Calculated properties

According to r2SCAN+rVV10, rhombohedral Y8SnBi3Te4 [R-3m] has a volume of 30.0 Å³ per atom. According to r2SCAN+U, orthorhombic chromium tantalate [Cmmm] has a volume of 10.9 Å³ per atom. According to r2SCAN+rVV10, hexagonal ZrNi2Cu3 [P6/mmm] has a volume of 12.9 Å³ per atom. According to DFT-r2SCAN, hexagonal Ni3AuSn2 [P63/mmc] ((0001) in-plane biaxial strain of +1.5%) has a volume of 16.8 Å³ per atom. At the DFT-r2SCAN level, tetragonal Y2HfInN [P4/mmm] shows a volume of 20.7 Å³ per atom. At the DFT-r2SCAN level, Ho8Cu8CdPb7 [Fmm2] (no spin) shows a volume of 21.9 Å³ per atom. At the r2SCAN+rVV10 level, rhombohedral beryllium telluride [R-3m] shows a volume of 23.5 Å³ per atom. At the DFT-r2SCAN level, orthorhombic Rh2TaSi [Cmcm] shows a volume of 14.4 Å³ per atom. At the WC level, Rb2LiCrI6 [P-3m1] shows a volume of 37.4 Å³ per atom. At the DFT-r2SCAN level, orthorhombic YRu2B2 [Fddd] shows a volume of 14.3 Å³ per atom. According to r2SCAN+rVV10, C28H32ClCuN8S4 [I-4] has a volume of 10.8 Å³ per atom. According to MACE-MPA-0+D3(BJ) (machine-learned potential), bismuthinite (bismuth(III) sulfide) ((100) in-plane biaxial strain of -0.75%) has a volume of 24.2 Å³ per atom. When unstrained Bi2S3 (Pnma) is measured, the volume is 25.11 Å³/atom (diffraction). At the DFT-r2SCAN level, monoclinic Y5Ir2O12 [C2/m] shows a volume of 13.2 Å³ per atom. According to DFT-PBEsol, In2Al3GaP4Sb2 [Cm] has a volume of 24.6 Å³ per atom. At the DFT-r2SCAN level, cubic Zn3Ga8 [Pm-3m] shows a volume of 18.1 Å³ per atom. At the r2SCAN+U+rVV10 level, hexagonal FrCoBr3 [P63/mmc] shows a volume of 31.4 Å³ per atom. According to TM, tetragonal Ta4CoSi [I422] has a volume of 15.6 Å³ per atom. At the r2SCAN+U level, InGaCrF6 [C2] shows a volume of 16.6 Å³ per atom. At the RPBE level, CsCeCdSe3 [Cmcm] shows a volume of 37.4 Å³ per atom. Experimentally, it has a volume of 32.91 Å³/atom (153 K, diffraction). According to DFT-r2SCAN, cubic PdPtZnGa [F-43m] has a volume of 14.3 Å³ per atom. According to DFT-r2SCAN, Y2GaSe [Cmcm] has a volume of 23.9 Å³ per atom. At the r2SCAN+U+rVV10 level, triclinic CsV2Br8 [P-1] shows a volume of 33.8 Å³ per atom. According to DFT-r2SCAN, triclinic YHf5Zr10O29F [P1] has a volume of 12.3 Å³ per atom. According to MS-B86bl, monoclinic SrCa5Se6 [C2/m] has a volume of 28.0 Å³ per atom. According to DFT-r2SCAN, orthorhombic Ag5SbSe4 [Cmc21] has a volume of 23.6 Å³ per atom. At the DFT-r2SCAN level, tetradymite-type Hf2PTe2 [R-3m] shows a volume of 25.7 Å³ per atom. According to PET-MAD-S 1.6 (machine-learned potential), In4Al2N3As3 [P3m1] (at 1.5 GPa) has a volume of 19.3 Å³ per atom. According to DFT-r2SCAN, tetragonal Pd2CuIn [P4/mmm] ((110) in-plane biaxial strain of -2%) has a volume of 15.0 Å³ per atom. According to DFT-r2SCAN, monoclinic LaRh2As2 [C2/m] has a volume of 19.4 Å³ per atom. According to DFT-r2SCAN, SrTi7Al24 [P4/mmm] has a volume of 16.4 Å³ per atom. According to DFT-r2SCAN, monoclinic BaGa4O7 [C2/c] has a volume of 15.0 Å³ per atom. According to r2SCAN+rVV10, orthorhombic cadmium telluride [Pnma] has a volume of 33.0 Å³ per atom. Experiment gives CdTe (F-43m) a volume of 34.01 Å³/atom (diffraction).